First-principles data

monoclinic ReFeF$_{6}$ [C2/m] by r2SCAN+U -> electron band mass 10.00 m0
RbHfSe3 [C2/m] by r2SCAN+rVV10 -> electron band mass 1.80 m0
orthorhombic CI$_{3}$F [Pnma], at 4.5 GPa by PBEsol+D3(BJ) (remark: doubtful) -> electron band mass 1.27 m0
orthorhombic CuRbH$_{2}$ [Fddd] by r2SCAN -> electron band mass 0.43 m0
monoclinic SnSr$_{2}$O$_{4}$ [P2$_{1}$/c], +0.8% uniaxial strain along [010] by optB88-vdW -> electron band mass 0.40 m0
orthorhombic C$_{2}$H$_{3}$N$_{5}$O$_{2}$ [P2$_{1}$2$_{1}$2$_{1}$] by TASK (remark: doubtful) -> electron band mass 7.73 m0
BaCuF4 [I4/mcm] by r2SCAN -> electron band mass 39.00 m0
tetragonal Bi$_{2}$NdO$_{4}$Br [P4/mmm] by r2SCAN -> electron band mass 0.28 m0
tetragonal ScSeF [P4/nmm] by PBEsol -> electron band mass 0.47 m0
2H-ZnS by BLYP+U -> electron band mass 0.16 m0 [experiment: electron mass 0.28 m_e (experimental value quoted from Madelung's 1992 compilation)]
cubic Sr$_{6}$SiO$_{8}$ [Fm$\bar{3}$m] by r2SCAN -> electron band mass 0.44 m0
hexagonal CaSrNI [P$\bar{6}$m2] by TASK -> electron band mass 0.68 m0